Rb2KI3Br6 (C2/m) / CAM-B3LYP / theoretical lowest direct band-gap energy E_dir: 5.783 eV
ordered Cs0.5Li0.5H (R3m) / DFT-PBEsol / theoretical lowest direct band-gap energy E_dir: 2.420 eV
AuAlI4 (I-4) / r²SCAN+D3(BJ) / theoretical lowest direct band-gap energy E_dir: 2.792 eV
Al2GaInP4 (Cm), -4.5% biaxial strain in the (001) plane, other dimensions held / PBE0 / theoretical lowest direct band-gap energy E_dir: 3.039 eV
CdCu2SiS2Se2 (Fmm2), at 2 GPa / GW (G0W0 from r²SCAN) / theoretical lowest direct band-gap energy E_dir: 1.553 eV
InAl3P4 (P-4m2) / PBE0-1/3 / theoretical lowest direct band-gap energy E_dir: 3.394 eV
TaLaBa2O6 (R-3), +2.4% biaxial strain in the (10-10) plane, other dimensions held / B1WC / theoretical lowest direct band-gap energy E_dir: 4.893 eV
Ge2BiGaSe5 (Cm) / DFT-HSE06 / theoretical lowest direct band-gap energy E_dir: 1.369 eV / directionally averaged hole effective mass (harmonic mean): 0.509 m_e
ordered PbSe0.5Te0.5 (I4_1/amd), (100) slab, 15.7 Å film / DFT-HSE06 / theoretical lowest direct band-gap energy E_dir: 1.016 eV; vs experimental value: bulk PbSe0.5Te0.5 (alloy, Fm-3m): band gap 0.3 eV (300 K, optical gap)
CsPN2 (Fd-3m) / N12-SX / theoretical lowest direct band-gap energy E_dir: 4.670 eV
Al7NP6 (I-4m2) / DFT-HSE06 / theoretical lowest direct band-gap energy E_dir: 2.215 eV
AuLuSrSTe2 (Cmcm) / WC / theoretical lowest direct band-gap energy E_dir: 0.697 eV